First-principles data

Formula & Symmetry & Case & Theory & Result & expt. \\
\hline
rock-salt EuS & Fm$\bar{3}$m & - & r2SCAN+rVV10 & polycrystalline shear modulus G 42.7 GPa; tensile modulus (isotropic) 103 GPa; Poisson coefficient ν in the isotropic approximation 0.201; C$_{11}$ 152 GPa; C$_{12}$ 9.7 GPa; C$_{13}$ 9.7 GPa & C11 130 GPa (ultrasonic velocity), C12 11 GPa (cubic, 77 K) \\
BaO$_3$Sn$_2$ & C2/c & substitutional potassium on the barium site, in the growth limit that most favours this defect & r2SCAN with HSE06 band edges & energy of formation for net charge 0 with the electron chemical potential at the VBM 0.71 eV; energy of formation for net charge -1 with the electron chemical potential at the VBM 0.75 eV & - \\